DFT results

PuAg<sub>3</sub>Br<sub>7</sub> in #8
functional: r2SCAN+U
average volume per atom: 34.6 Å³/atom

InNiPt<sub>2</sub> in #139
functional: r2SCAN
average volume per atom: 15.3 Å³/atom

NiIrSr in #74
functional: HSE06
average volume per atom: 17.8 Å³/atom

Pb2TiO3 in P21/m, no spin
functional: r2SCAN+U+rVV10
average volume per atom: 16.0 Å³/atom

10H-SiC in #156
functional: r2SCAN
average volume per atom: 10.3 Å³/atom
measured: volume 10.34 Å³/atom (diffraction)

Cu<sub>3</sub>MgO<sub>6</sub>H<sub>6</sub>Cl<sub>2</sub> in #164
functional: SCAN
average volume per atom: 10.7 Å³/atom
measured: volume 10.88 Å³/atom (293 K, diffraction)

AsSe<sub>2</sub> in #5
functional: HSE06+D3
average volume per atom: 27.6 Å³/atom

Sn2Mg2SeTe3 in R-3m
functional: PET-OMAD-S (machine-learned potential)
average volume per atom: 26.9 Å³/atom

MgRh6Pt in C2/m, at 5 GPa
functional: PBEsol
average volume per atom: 13.6 Å³/atom

Al<sub>4</sub>CuNb<sub>5</sub> in #123
functional: BEEF-vdW
average volume per atom: 16.5 Å³/atom

TiVSnS6 in R3
functional: rev-vdW-DF2
average volume per atom: 20.0 Å³/atom

Ga<sub>3</sub>N<sub>2</sub>As in #156, -1% (10-10) biaxial strain
functional: HSE06
average volume per atom: 14.5 Å³/atom

Eu<sub>2</sub>SBr<sub>2</sub> in #166
functional: r2SCAN+rVV10
average volume per atom: 30.6 Å³/atom

CdCs<sub>2</sub>I<sub>2</sub>Cl<sub>2</sub> in #139
functional: r2SCAN+rVV10
average volume per atom: 37.9 Å³/atom

MgCu<sub>2</sub>GeSe<sub>4</sub> in #82
functional: HSE06
average volume per atom: 22.9 Å³/atom

Ru<sub>3</sub>Sc<sub>2</sub>Si<sub>4</sub> in #15
functional: r2SCAN
average volume per atom: 14.7 Å³/atom
measured: volume 14.74 Å³/atom (293 K, diffraction)